Table 5. Ionization potential of some elements
Element	IE (eV)
magnesium	7.65
xenon	12.13
zinc	9.39
zirconium	6.63